| crystal | symmetry | functional | remark | electronic thermal conductivity by Wiedemann Franz at 300 K [W/(m K)] | bulk over shear modulus | longitudinal sound speed [km/s] | transverse sound speed [km/s] | mean sound speed [km/s] | Debye temperature [K] | minimum lattice thermal conductivity [W/(m K)] | measured |
|---|---|---|---|---|---|---|---|---|---|---|---|
| Y3Ru2Pt | P4/mmm, no. 123 | DFT (r2SCAN) | metallic, and in good metals electrons carry most of the heat | 100 | 2.35 | 4.55 | 2.37 | 2.65 | 291 | 0.70 | - |
| CaPd5As2 | Immm, no. 71 | DFT (r2SCAN) | metallic, and in good metals electrons carry most of the heat | 9.9 | 3.73 | 4.36 | 1.94 | 2.19 | 251 | 0.68 | - |
| ZrTiMoPd | F-43m | DFT (r2SCAN) | metallic, and in good metals electrons carry most of the heat | 59 | 2.46 | 5.57 | 2.86 | 3.20 | 372 | 0.96 | - |
| TaVRh6 | P4/mmm, no. 123 | DFT (r2SCAN) | metallic, and in good metals electrons carry most of the heat | 71 | 1.71 | 6.32 | 3.62 | 4.02 | 498 | 1.3 | - |
| Sc2IrAg | Fm-3m, no. 225 | DFT (r2SCAN) | metallic, and in good metals electrons carry most of the heat | 61 | 3.29 | 4.54 | 2.11 | 2.37 | 270 | 0.71 | - |
| RhGe4 | P3121 | DFT (r2SCAN) | metallic, and in good metals electrons carry most of the heat | 6.1 | 2.00 | 4.92 | 2.70 | 3.01 | 345 | 0.85 | Debye temperature 340 K (polycrystal, calorimetric, low-temperature specific heat) |
| Ta5As4 | I4/m, no. 87 | DFT (r2SCAN) | metallic, and in good metals electrons carry most of the heat | 15 | 1.73 | 4.51 | 2.58 | 2.86 | 322 | 0.77 | - |
| Ca5Ga | P4/mmm, no. 123 | DFT (r2SCAN) | metallic, and in good metals electrons carry most of the heat | 38 | 1.51 | 4.49 | 2.67 | 2.95 | 265 | 0.50 | - |